formula & symmetry & system & theory & remark & result & lab value \\
\hline
K2Mg(CO3)2 & R-3m & - & r2SCAN & - & bulk modulus 64 GPa & bulk modulus = 57 GPa (single crystal, synchrotron single-crystal XRD in a diamond-anvil cell) \\
Cu2HgGeTe2Se2 & #5 & - & r2SCAN+rVV10 & - & elastic constant (C11) 91.0 GPa; elastic constant (C12) 50.9 GPa; elastic constant (C13) 38.8 GPa; elastic constant (C22) 80.5 GPa; elastic constant (C23) 50.4 GPa; elastic constant (C33) 88.3 GPa & - \\
SrPd2 (111) [Fd-3m] deposited on Ni2B (110) [I4/mcm] & - & - & r2SCAN+rVV10 & - & work of separation 2.58 J/m²; shortest distance across 2.15 Å; contact potential -1.65 eV & - \\
TmBe13 & #226 & - & r2SCAN & - & unscreened plasma energy of free electrons 4.25 eV; lowest plasmon 17.88 eV; sunlight absorbed by an opaque piece 46 %; daylight through a 10 nm film 27 %; mean interband ε2 from 800 to 2500 nm 18 & - \\
cubic zinc(II) selenide & - & +1.5% [111] uniaxial strain & PBEsol & without LO-TO splitting & top optical phonon 208 cm-1 & unstrained ZnSe (zincblende, F-43m): highest zone-centre phonon = 207 cm⁻¹ (Raman scattering) \\
La3YAl8 & #156 & - & r2SCAN & - & width of hyperbolic range 0.00 eV; mean interband ε2 from 800 to 2500 nm 43 & - \\
Cr (110)/wurtzite-type ZnO (10−10) interface & - & - & r2SCAN+rVV10 & this method failed a lab check: a work of adhesion's change between two substrates & work of separation 2.29 J/m²; work of adhesion (at most twice the metal's surface energy) 2.29 J/m²; contact angle 106 degrees & - \\
NaAgMnTe2 & #8 & - & r2SCAN & - & hole mass (harmonic mean over directions) 0.362 m_e; largest spin moment on one atom 4.352 μB & - \\
Cu2InAlSeS3 & #1 & - & r2SCAN & without LO-TO splitting & top optical phonon 422 cm-1 & - \\
monoclinic HfO2 & P21/c & Ba on Hf's site next to Zr on Hf's site & r2SCAN & the host may rearrange around Ba_Hf–Zr_Hf(0) & metastable transition level above valence band (0/-1) 0.70 eV & - \\
Y3Pd2AgIn3 & P-62m & - & r2SCAN & - & colour CIELAB (L*) 78; colour CIELAB (a*) -2; colour CIELAB (b*) 6; colour CIELAB (C*) 6 & - \\
Ta2Ru3Ga & #123 & - & r2SCAN & - & electrons per atom (filled shells, Ta 5d) 3.7; band centre from the Fermi level (filled shells, Ta 5d) -3.88 eV; electrons per atom (filled shells, Ru 4d) 7.3; band centre from the Fermi level (filled shells, Ru 4d) -3.49 eV; electrons per atom (filled shells, Ga 4s) 1.0; band centre from the Fermi level (filled shells, Ga 4s) -8.12 eV & - \\
potassium trifluoromethanolate & #14 & - & HSE06 & - & calculated band gap 8.63 eV & - \\
BaAu3In2 & #63 & - & r2SCAN & - & states at the Fermi level 0.48 per eV per atom & - \\
C24H24N2O2 & #2 & - & r2SCAN+rVV10 & - & electron density of states mass 8.2 m_e; effective density of conduction states at 300 K 5.8e+20 per cm³; distance to the next conduction band 0.89 eV; hole mass 4.6 m_e; hole density of states mass 4.3 m_e; effective density of valence states at 300 K 2.2e+20 per cm³ & - \\
CsRbSe2 & #26 & keeping the CsRbTe2 lattice & LDA & - & calculated band gap 1.11 eV & - \\
Zr2CuGe4 & #63 & - & r2SCAN & - & percent change of axes for 1 percent of volume (a) 0.29; percent change of axes for 1 percent of volume (b) 0.42; percent change of axes for 1 percent of volume (c) 0.28 & - \\
Sr2RhP & #160 & - & r2SCAN+rVV10 & - & electrons per atom (filled shells, Rh 4d) 8.7; band centre from the Fermi level (filled shells, Rh 4d) -2.37 eV; electrons per atom (filled shells, P 3p) 4.2; band centre from the Fermi level (filled shells, P 3p) -3.43 eV & - \\
Mg6CdZnO8 & #123 & - & HSE06 & - & calculated band gap with spin-orbit coupling 2.95 eV & - \\
Ag2MgSnTe4 & #82 & electrons as charge carriers & r2SCAN + spin-orbit coupling & The undoped crystal's own electrons and holes change the coefficient by 10 μV/K or more up to 10¹⁸ per cm³ at 600 K and up to 10¹⁹ at 900 K, and the second set's often at heavier doping and lower temperature too. Those values hang on the gap, and on giving electrons and holes the same relaxation time. r2SCAN usually makes a gap too narrow. HSE06 gives these bands a gap of 0.89 eV & Seebeck coefficient at 900 K (doping 1e+18 per cm³) -188 μV/K; Seebeck coefficient at 900 K (doping 1e+19 per cm³) -335 μV/K; Seebeck coefficient at 900 K (doping 1e+20 per cm³) -194 μV/K; Seebeck coefficient at 900 K (doping 1e+21 per cm³) -73 μV/K & - \\
ZrTi2Au & P42/mmc & - & r2SCAN & - & energy of formation -0.33 eV/atom & - \\
TbCrTeO6 & #163 & - & HSE06 & 4f moments left out & sizes of the largest moments within atomic spheres (Cr) 2.45 μB & - \\
Ta3V3In2 & I4mm & - & AM05 & - & calculated band gap 0.00 eV & - \\
Cu4TeSe5 & #59 & - & r2SCAN & - & volume 21.0 Å³/atom & - \\